With MACE-MPA-0 (machine-learned potential), we obtain for InBNAs (R3m) a lowest optical-branch frequency at the BZ center (negative for an imaginary mode) of 21.42 1/cm. Calculations on CoKO2 (P4/nmm) (+2% biaxial (001) strain at constant perpendicular cell length) with PET-OMat-S (machine-learned potential) (remark: not the ground state) yield a strain energy per atom of 7.227 meV/atom and a mean biaxial stress (tension positive) of 3.799 GPa. With HSE06, we obtain for the (11-20) surface of YInSe2 (R3m) (6.1 Å film) a surface electron affinity (EA) of 2.65 eV. Calculations on WOTe7Cl5 (Pcca) with r2SCAN+rVV10 yield an average Bader volume per W atom of 11.2 Å3, an average Bader volume per O atom of 13.8 Å3, an average Bader volume per Te atom of 33.9 Å3 and an average Bader volume per Cl atom of 30.0 Å3. Calculations on BSi2Bi (I-42d) with SevenNet-0 (machine-learned potential) (remark: without LO-TO splitting) yield a highest phonon wavenumber at q = 0 (without LO–TO splitting) of 692 1/cm. With PBEsol, we obtain for Pt2NbZn (P4/mmm) (fixed MgNbPt2 cell) (remark: doubtful) a mean magnitude of the group velocity on the Fermi surface of 6.045 10⁵ m/s. Calculations on the Ba 3d5/2 level in melilite-type MgBa2Si2O7 with HSE06 yield a VBM-referenced binding energy (BE) of 772.90 eV. With r2SCAN+rVV10, we obtain for C8H10O8P2U (P21/c) a max. phonon frequency of 3197 1/cm, a frequency of the uppermost LO branch as q → 0 of 3191 1/cm, an arithmetic mean of the phonon frequencies of 974 1/cm, a Θ_D from the first moment of the phonon DOS of 1868 K, a width of the widest forbidden frequency range between phonon bands of 1404 1/cm and a zero-point energy correction of 181.1 meV/atom. With r²SCAN, we obtain for AuPt8Y3 (R3m) an average Bader volume per Y atom of 14.3 Å3, an average Bader volume per Pt atom of 19.4 Å3 and an average Bader volume per Au atom of 21.1 Å3. With r²SCAN, we obtain for CuIr6Fe (P4/mmm) (remark: doubtful) an average volume per atom of 13.8 Å³ per atom. Calculations on CaPdAu5 (I-4m2) with r²SCAN yield a density of states at the Fermi level with spin-orbit coupling of 0.31 per eV per atom. Calculations on SnGaCo (Pnma) with r²SCAN yield a shear elastic modulus of 53 GPa and an elastic modulus (E) of 133 GPa. Calculations on Zr2CN4 (P-3m1) with G0W0+BSE yield a binding energy of the first direct exciton of 0.290 eV and an index of refraction at 589 nm (excitons included) of 2.713. Calculations on Heusler Co2TiSn (Fm-3m) with r²SCAN yield a m(Co) of 1.25 Bohr magnetons and a m(Ti) of -0.23 Bohr magnetons. In experiments on Co2TiSn (Fm-3m), the ordered moment is 1.03 μB (for Co, Moment per Co). Calculations on LiNd2IrO6 (P21/c) with r²SCAN yield a shear elastic modulus of 56.3 GPa, an elastic modulus (E) of 147 GPa, a Poisson ratio of 0.30, a ρ_calc of 8.05 g/cc, a bulk modulus of 121 GPa and an A^U of 0.71. With PET-OMat-S (machine-learned potential), we obtain for Au3Zn2Al (Cmmm) (remark: without LO-TO splitting) a highest phonon wavenumber at q = 0 (without LO–TO splitting) of 243 1/cm. With r²SCAN, we obtain for InBi2SrO6 (R3) a compression modulus of 113 GPa. Calculations on P-31m Ta2N(0001) on P63/mmc GaS(0001) with r2SCAN+rVV10 yield a shortest interfacial contact distance of 2.38 Å and an interfacial dipole shift of -0.39 eV. With r²SCAN, we obtain for LiCo2Zr2 (Immm) (-1% uniaxial strain parallel to [010]) a 589 nm reflectivity of 55.01 %, a 589 nm refractive index of 3.298, an extinction coefficient at 589 nm of 3.294, a 193 nm refractive index of 0.859 and an extinction coefficient at 193 nm of 2.263. With r²SCAN, we obtain for EuCs3Sb2O6 (P-3m1) a magnitude of the spin contribution to the europium magnetic moment in the presence of SOC of 6.00 Bohr magnetons and a total spin moment (SOC included) of 5.98 μB per formula unit. With r2SCAN+U, we obtain for NiCmO3 (Pnma) a ρλ product along the least favorable axis of 44.3 ×10⁻¹⁶ Ω m² and a current spin polarisation P of 100 %. Calculations on B2O3-II with r²SCAN yield a shear elastic modulus of 171 GPa and an elastic modulus (E) of 386 GPa. Measurements on B2O3 (amorphous) find a Young's modulus of 17 GPa. Measurements on B2O3 (amorphous, glass) find a shear modulus of 6.55 GPa (298 K). Calculations on Au4B4TeSSe6 (P1) with HSEsol yield a computed band gap of 1.29 eV. With PBEsol, we obtain for Ni9Ir2Cr (P4/mmm) (fixed CrFe2Ni9 cell) a compression modulus of 316 GPa. Calculations on the neutral Vac_{Mo} defect in MoW3Se8 (P-6m2) (in the molybdenum-rich limit) with r2SCAN+rVV10 yield an energy of formation with atoms fixed at their unrelaxed positions of 6.12 eV. With r2SCAN+U shifted to the HSE06 gap, we obtain for tokyoite (Ba2MnV2O9H) a computed E_onset − E_g of 0.60 eV, a lowest photon energy with direct absorption coefficient α_dir ≥ 10 μm⁻¹ of 4.80 eV, an α_direct at λ = 589 nm of 0.00 per μm and an ideal solar cell efficiency for a 0.5 μm thick absorber with direct absorption only of 1.7 %. Calculations on Ga8Pt2Ir (C2/m) with r²SCAN yield a shear elastic modulus of 48.1 GPa, an elastic modulus (E) of 126 GPa, a Poisson ratio of 0.31, a ρ_calc of 10.5 g/cc, a bulk modulus of 108 GPa and an A^U of 1.6. With r2SCAN+rVV10, we obtain for AlSiTe3 (P-31m) a ρ_calc of 4.99 g/cc, an energy relative to the most stable decomposition products of -15 meV/atom and a cohesive energy of 3.54 eV atom⁻¹. Calculations on CGeSi4 (P3m1) with PBEsol (remark: without LO-TO splitting) yield a highest phonon wavenumber at q = 0 (without LO–TO splitting) of 730 1/cm. Calculations on Ga on Ti's site in amorphous SrTiO3 with HSE06 (remark: this method failed its lab check; a learned potential made the glass) yield a SD of the (0/-1) level above E_V over sites of 0.26 eV. With r²SCAN, we obtain for In2CuNi (P-6m2) a ρ_calc of 8.683 g/cc, a mean NN distance of 2.680 Å, a unit cell dimension a of 3.084 Å, a c of 8.169 Å and an average Ni-site bond length (12 nearest neighbors) of 2.867 Å. Calculations on Nd3Ni6Si2 (Im-3m) with r²SCAN yield an average volume per atom of 16.0 Å³ per atom.